orthorhombic BaSi6 (Cmcm) by r²SCAN => enthalpy of formation -0.09 eV per atom
triclinic Gd2(C2O4)(HPO3)2·4H2O (P-1), 155Gd Mössbauer spectrum by r²SCAN => Gd IS (vs. SmPd3 source) 0.58 mm/s, e²qQ for Gd 2.23 mm/s, EFG tensor eigenvalue Vzz for Gd 5.07 ×10²¹ V/m², ηQ(Gd) 0.85
Na2PrErSe4 (P2/m) by r2SCAN+rVV10 shifted to the HSE06 gap => n(589 nm, E ⊥ ab) 2.43, refractive index at 589 nm for light polarized along b 2.62, refractive index for 589 nm light polarised parallel to the a-axis 2.63
triclinic (NH4)2Si(NH3)S3·2NH3 (P-1) by r2SCAN+rVV10 => N–H nearest-neighbor distance 1.02 Å, Si–N nearest-neighbor distance 1.88 Å, Si–S nearest-neighbor distance 2.06 Å
tetragonal Ga8RuZr2 (P4/mmm) by r²SCAN => free-carrier plasma energy without interband screening 5.34 eV, minimum principal-axis bare plasma energy ħω_p,min 4.62 eV, lowest plasmon frequency 15.26 eV, quasi-static Q_LSPR (−ε1/ε2) at 633 nm 0.02, αs (opaque sample) 39 %, visible light transmission (VLT) through a 10 nm film 24 %
orthorhombic Cu3BiSe4 (Pmn21) by r²SCAN (remark: without LO-TO splitting) => highest-frequency Γ mode without LO–TO splitting 210 cm-1
hexagonal NaKRbSb (P63mc) by r2SCAN0 => V/N 39.2 Å³ per atom
cubic YPtSb (yttrium platinum antimonide) (F-43m), (210) slab by GGA-PBEsol => surface energy γ 1.40 J m-2
orthorhombic AlYPb2S5 (Cmc21) by r²SCAN => centre of gravity of the occupied S 3p states with respect to the top of the valence band -2.15 eV
bixbyite diindium trioxide (Ia-3) by rVV10 => bulk elastic modulus 144 GPa; vs observed: bulk modulus 192.7 GPa (cubic bixbyite, single crystal)
triclinic Nb2Ta2Ti5 (P-1) by r²SCAN => V/N 17.6 Å³ per atom
half-Heusler NiTiSb by MS2 => lattice parameter along the a axis 5.889 Å; vs observed: a = 5.872 Å (diffraction)
tetragonal NiAs2O4 (P42/mbc), interstitial O by r2SCAN+U => binding energy Eb of one inserted O atom 0.95 eV, relaxation volume of one O interstitial 3.8 Å^3, difference in total cell magnetic moment (with minus without one interstitial O atom) 0.00 μB, abs(ΔV) for one added O atom 3.8 Å^3
monoclinic VMn2SbO6 (P21/c) by r2SCAN+U => stiffness matrix element C11 302 GPa, stiffness matrix element C12 146 GPa, stiffness matrix element C13 119 GPa, stiffness matrix element C22 347 GPa, stiffness matrix element C23 128 GPa, stiffness matrix element C33 267 GPa
orthorhombic Pt2Ni3Fe (Fmmm) by r²SCAN => magnitude of the Fe spin magnetic moment with spin-orbit coupling 3.23 μB, magnitude of the Ni spin magnetic moment with spin-orbit coupling 0.84 μB, magnitude of the Pt spin magnetic moment with spin-orbit coupling 0.34 μB, net spin magnetic moment including spin–orbit interaction 6.13 μB per formula unit
orthorhombic SnBeN2 (Pna21) by r²SCAN => max. EO coefficient rij 1.99 pm/V, maximum n³r 31.0 pm/V, maximum electro-optic figure of merit n³r/ε (ε along the field) 2.50 pm/V